DFT results

CaPtF6 (space group R-3, #148)
functional: HSE06 hybrid DFT
calculated lowest direct bandgap: 4.97 eV

Zn2GaSbN4 (space group I-4, #82)
functional: HSE06 hybrid DFT
calculated lowest direct bandgap: 1.79 eV

Ca3In2Te4 (space group P-3m1)
functional: HSE06 hybrid DFT
calculated lowest direct bandgap: 1.42 eV

antiperovskite Sr3BiN
functional: HSE06 hybrid DFT
calculated lowest direct bandgap: 0.94 eV
calculated density: 5.68 g/cm3
energy relative to competing phases: -153 meV atom⁻¹
experimental value: band gap = 0.89 eV (powder, diffuse reflectance)